formula & symmetry & experimental value & theory & mean atomic volume [Å^3/atom] \\
\hline
P & Pm-3m & P (Cmce): volume 19.03 Å³/atom (293 K, diffraction) & SCAN+rVV10 & 14.2 \\
AlTi2N & P63/mmc & - & r²SCAN+rVV10 & 13.0 \\